Calculated properties

- trigonal CdHg$_2$ZnS$_4$ (No. 156): r2SCAN volume 24.2 Å³/atom
- tetragonal NiCo$_6$Ag (No. 123): r2SCAN volume 11.7 Å³/atom
- VAu2 (Cmcm): PET-OMat-S (machine-learned potential) volume 16.7 Å³/atom; vs measured: volume 15.93 Å³/atom (diffraction)
- tetragonal SrScRu$_2$Ge$_2$ (No. 99): AM05 volume 20.7 Å³/atom
- tetragonal LaYMgAl (No. 99): r²SCAN-L (remark: doubtful: the cell isn't fully relaxed) volume 27.1 Å³/atom
- monoclinic K$_3$IBrCl (No. 11): r²SCAN+rVV10 volume 36.6 Å³/atom
- monoclinic PbCdSn$_2$Se$_4$ (No. 10): LDA volume 25.1 Å³/atom
- AgBiF5 (C2/c): r2SCAN volume 18.1 Å³/atom